HSE06 predicts that N6NaSr2TaZr2 (C2/m) has a computed bandgap energy of 1.55 eV. HSE06 predicts that In2Se (R-3m) has a computed bandgap energy of 0.00 eV. PBEsol gives Co2InNb2 (P4/mbm) (+3% uniaxial strain along [100], other dimensions held) a computed bandgap energy of 0.00 eV. r2SCAN gives L12 TaRh3 (Pm-3m) (+1.2% uniaxial strain along [001]) a computed bandgap energy of 0.00 eV. GW (G₀W₀@PBE) gives the (010) surface of CoPTe (Pca21) (17.4 Å film) a computed bandgap energy of 0.79 eV. HISS predicts that Br4Cs2I2Te (I4/mmm) has a computed bandgap energy of 2.36 eV. As measured, Br4Cs2I2Te (alloy, Fm-3m) has a band gap of 1.73 eV (300 K, UV-vis absorption). HSE06 gives F8Hg2Ni (C2/m) a computed bandgap energy of 2.39 eV. r²SCAN+U+rVV10 predicts that Ca3Cl2Fe2O5 (I4/mmm) has a computed bandgap energy of 2.64 eV. Experiment gives it a band gap of 2.08 eV (ellipsometry). HSE06 gives CaFeO12P4 (C2/c) a computed bandgap energy of 4.46 eV. HSE06 predicts that YPaC2 (R-3m) has a computed bandgap energy of 0.00 eV. HSE12s gives In (Cmcm) a computed bandgap energy of 0.00 eV. When In (phase not stated) is measured, the band gap is 0 eV (a metal, no gap). HSE06 gives CoPd3 (P4/nmm) a computed bandgap energy of 0.00 eV. HSE12s predicts that barium metatantalate (P-31m) has a computed bandgap energy of 6.29 eV. Experimentally, BaTa2O6 (orthorhombic) has a band gap of 4.1 eV. LDA (VWN) predicts that Pd4Co5 (I4/mmm) (no spin) has a computed bandgap energy of 0.00 eV. HSE06 predicts that ZrNi2In (P63/mmc) has a computed bandgap energy of 0.00 eV. HSE06 gives NbO4Zr (I41md) a computed bandgap energy of 0.84 eV. MS2 predicts that AgH4Li3Se4 (P2) (on the lattice of NaLi3H4Se4) has a computed bandgap energy of 2.69 eV. HSE06 gives FeZr6Cl14 (Cmce) a computed bandgap energy of 2.28 eV. HSE06 predicts that alpha'-strontium orthosilicate (Pnma) has a computed bandgap energy of 6.24 eV. HSE06 gives Cd2Mg2SSe3 (Cm) a computed bandgap energy of 2.38 eV. r2SCAN gives Co2CuIn2NiZr2 (P-4m2) a computed bandgap energy of 0.00 eV. PBEsol+D3(BJ) predicts that alpha-Bi2O5Se (Aem2) (+0.8% uniaxial strain along [001]) has a computed bandgap energy of 2.86 eV. HSE06 predicts that CaF8O2V2 (C2/m) has a computed bandgap energy of 5.25 eV. r²SCAN+rVV10 gives F2N8Y6Zr3 (P-1) a computed bandgap energy of 0.00 eV. HSE06 predicts that Li2Ba2UO6 (R-3m) has a computed bandgap energy of 4.19 eV. GW (G₀W₀@r²SCAN) gives lanthanum scandate (Imma) a computed bandgap energy of 5.85 eV. In the lab, LaScO3 (Pnma) shows a band gap of 6.0 eV (onset of optical conductivity). HSE06 predicts that Cu2S3Sc (C2/m) has a computed bandgap energy of 0.00 eV. mBJ predicts that Ag2GeIn2Se6 (Cc) (on the r2SCAN+rVV10 structure) has a computed bandgap energy of 1.30 eV. Experimentally, it has an optical gap of 1.59 eV (single crystal, 200 K). r2SCAN gives L12 CrNi3 (Pm-3m) a computed bandgap energy of 0.00 eV. HSE06 predicts that K3NpS4 (P2/c) has a computed bandgap energy of 1.14 eV. HSE06 predicts that I4In2LiTl (P2/m) has a computed bandgap energy of 1.63 eV. HSE06 gives MnO3Rb3 (P21/c) a computed bandgap energy of 3.00 eV.